Simulation summary

formula; space group; lab value; functional; result
Ba2NiC2Te; P2/c; -; HSE06; calculated E_g^dir 1.16 eV
MgGa2O4; R3m; -; HSE06; calculated E_g^dir 4.36 eV
Sr3Sc2O5Cl2; I4/mmm; -; HSE06; "calculated E_g^dir 6.09 eV; ρ 4.18 g/cm³; decomposition energy ΔE_d (compound minus competing phases) 0 meV/atom"
orthorhombic Sr2Si; Pnma; -; HSE06; calculated E_g^dir 0.81 eV
KClO4; Cmcm; KClO4 (Pnma): band gap 6.0 eV (approximate value); PBE; calculated E_g^dir 5.62 eV
MoO3; Ima2; MoO3 (orthorhombic alpha-MoO3, Pnma): smallest direct gap 3.2 eV (nanostructure, diffuse reflectance spectroscopy); r²SCAN+U; calculated E_g^dir 0.48 eV
Bi2Mg2Ti2O9; Pbam; -; r2SCAN; calculated E_g^dir 3.25 eV
CoF3; R-3c; -; r2SCAN; calculated E_g^dir 1.13 eV
CsRbLi2O2; C2/m; -; HSE06; calculated E_g^dir 3.77 eV
β-Ag3VO4; -; -; HSE06; calculated E_g^dir 2.36 eV
BaLaFeO4; I4mm; -; HSE06; calculated E_g^dir 3.53 eV
CsAgF4; C2/m; -; HSE06; calculated E_g^dir 4.16 eV
NaHS; R3m; -; HSE06; calculated E_g^dir 4.40 eV
Al2Hf5S12; P-3m1; -; HSE06; calculated E_g^dir 2.05 eV
CsRb2Ag3As2; R-3m; -; HSE06; calculated E_g^dir 1.85 eV
Na2S; P63/mmc; -; HSE06; calculated E_g^dir 2.75 eV
Cs2BaF4; Pbam; -; HSE06; "calculated E_g^dir 7.36 eV; ρ 4.31 g/cm³; decomposition energy ΔE_d (compound minus competing phases) 28 meV/atom"
CsSrF3; Pnma; -; HSE06; calculated E_g^dir 8.51 eV
Rb2Na2Li2Te5; Imm2; -; r2SCAN; calculated E_g^dir 0.46 eV
In3AlSe4; R3m; -; HSE06; calculated E_g^dir 1.42 eV
O3-NaCrO2; R-3m; -; r²SCAN+U; calculated E_g^dir 3.41 eV
LaI3; P21/m; -; r2SCAN; calculated E_g^dir 2.59 eV
SrS3; P-421m; -; HSE06; "calculated E_g^dir 2.60 eV; ρ 3.39 g/cm³; decomposition energy ΔE_d (compound minus competing phases) 66 meV/atom"
RbLiF2; C2/c; -; r2SCAN; calculated E_g^dir 7.32 eV
Ruddlesden-Popper Ba2PbO4; I4/mmm; density 7.34 g/cm³ (tetragonal); r²SCANh; "calculated E_g^dir 3.10 eV; ρ 7.37 g/cm³; decomposition energy ΔE_d (compound minus competing phases) -25 meV/atom"
KSrCoF6; P-1; -; r²SCAN+U; calculated E_g^dir 2.49 eV
RbLi4F5; Cmcm; -; r²SCAN0; "calculated E_g^dir 10.16 eV; ρ 3.30 g/cm³; decomposition energy ΔE_d (compound minus competing phases) 34 meV/atom"
Rb2LaIBr4; R-3m; -; HSEsol; "calculated E_g^dir 4.53 eV; ρ 4.02 g/cm³; decomposition energy ΔE_d (compound minus competing phases) 41 meV/atom"
KLiTe; P4/nmm; -; HSE06; calculated E_g^dir 3.28 eV
UON; P42/mmc; -; HSE06; calculated E_g^dir 1.65 eV
Ba2AuN; P63/mmc; -; HSE06; calculated E_g^dir 1.21 eV
LaI5; P21/m; -; r²SCAN+rVV10; calculated E_g^dir 1.16 eV